Simulation summary

alpha-Si₃N₄ by DFT-r2SCAN -> specific heat c at T = 300 K 0.655 J/g·K
LaCuSb₂ (space group #129) by DFT-HSE06 -> computed band gap 0.0 eV; vs experiment: band gap = 0 eV (a metal, no gap)
amorphous Sb25Ge19In11Se45 by r²SCAN with HSE06's shift (remark: a learned potential made the glass) -> optical constant n at 1550 nm 4.041
Ba2Sn6Bi (space group P-3m1), 119Sn Mössbauer spectrum by DFT-r2SCAN -> Sn isomer shift δ (vs. CaSnO₃ or SnO₂) 2.42 mm/s, quadrupolar splitting for Sn -0.82 mm/s, principal component of the electric field gradient at the tin site 9.75 ×10²¹ V/m², Sn-site field-gradient asymmetry parameter 0.34
Sc₂(CN₂)₃ (space group #12) by r²SCAN shifted to the HSE06 gap -> direct-transition absorption onset at α = 1 × 10⁴ cm⁻¹ 3.31 eV, computed absorption threshold measured from the band-gap energy 0.41 eV, direct-transition absorption coefficient α(589 nm) 0.00 per μm, ideal solar cell efficiency for a 0.5 μm thick absorber with direct absorption only 1.9 %
NaMgCrF₆ (space group #163) by r²SCAN+U -> absolute value of eQV_zz/h at the magnesium nucleus 3.41 MHz, highest Mg NQR frequency 1.02 MHz, principal component of the electric field gradient at the chromium site 0.82 ×10²¹ V/m², Cr-site field-gradient asymmetry parameter 0.00, absolute value of eQV_zz/h at the chromium nucleus 2.96 MHz, highest Cr NQR frequency 1.48 MHz
a-SiO₂-Ta₂O₅-Al₂O₃ (molar ratio 66.7:18.7:14.7) by DFT-r2SCAN (remark: a learned potential made the glass) -> per-atom formation energy -2.942 eV/atom
ordered Hf₀.₅Ti₀.₅Al₂ (space group #216) by DFT-r2SCAN -> density 5.610 g/cm3, mean NN distance 2.744 Å, a-axis length 7.342 Å, average Ti-site bond length (16 nearest neighbors) 3.078 Å
V₂Pt₂SSe₇ (space group #6) by r²SCAN+D3(BJ) -> density of states N(E) averaged over approximately E_F ± 0.4 eV 0.262 states/eV per atom, spin polarization near the Fermi level 54.14 %, largest single-site spin moment (m_max) 1.289 μ_B
RaSrBiFeO₆ (space group #216) by r²SCAN+U -> convex hull distance ΔE_hull 29 meV/atom, density 7.98 g/cm3, heat of formation with spin-orbit effects included -2.060 eV/atom
La₄IrPtI₂ (space group #10) by r²SCAN+rVV10 -> interband ε_2 averaged over 800–2500 nm 16
CdNiC2O6 (space group R-3), +1% biaxial strain in the (0001) plane by DFT-r2SCAN -> frequency of the lowest Γ-point optical mode (negative values denote imaginary frequencies) 138.7 1/cm
GaV₂O₅ (space group #15), 300 K by r²SCAN+U -> median heat-carrier speed in the least thermally conductive direction 1.9 km s⁻¹, median lifetime of heat-carrying phonons along the direction of lowest thermal conductivity 2.4 ps
Mn2Au5 (space group C2/m) by DFT-r2SCAN -> d(log moment)/d(log volume) 0.31, bulk modulus 137 GPa
PdNiGe2 (space group P21/m) by DFT-PBEsol -> volume 14 Å3/atom
body-centered tetragonal In, (101)-oriented surface, top layer In, then In by DFT-r2SCAN -> surface relaxation Δz of the outer In atoms (relative to the slab center, outward positive) 0.02 Å
MgTe (space group #166), isolated sheet, 1L by HSE06+D3 -> energy of cleavage 0.2 J/m^2
BiNi₂SnO₆ (space group #146), (101̄1)-oriented surface, top layer a half-occupied layer of Bi, then O by DFT-r2SCAN -> vacuum work function 4.7 eV
Mg₃Rh₂ZnIn₃ (space group #189) by DFT-r2SCAN -> wavelength of the reflectance dip 520 nm, reflectance at the dip 53 %
In₃SbTe₂ (space group #71), with the lattice vectors of Sc₃SbTe₂ by DFT-PBEsol (remark: without LO-TO splitting) -> highest phonon wavenumber at q = 0 (without LO–TO splitting) 177 1/cm
C20H12Cl2N4O4 (space group Cc) by SevenNet-l3i5+D3(BJ) (machine-learned potential) -> formation energy from the elements -0.2 eV/atom
NbPd₃(112)/ferroelectric orthorhombic HfO₂(210) stack by r²SCAN+rVV10 -> minimum distance across the interface d_min 1.94 Å, interfacial dipole energy 0.90 eV
CuAlTeO6 (space group P42nm), (101) surface, ending in O over Al, from the bulk band edges by DFT-HSE06 -> surface EA 6.1 eV
TlCuPS₃ (space group #14), CB electrons by r²SCAN with spin–orbit coupling -> Seebeck coefficient at 300 K and a carrier concentration of 1e+18 cm⁻³ -426 uV/K, Seebeck coefficient at 300 K and a carrier concentration of 1e+19 cm⁻³ -235 uV/K, Seebeck coefficient at 300 K and a carrier concentration of 1e+20 cm⁻³ -94 uV/K, Seebeck coefficient at 300 K and a carrier concentration of 1e+21 cm⁻³ -44 uV/K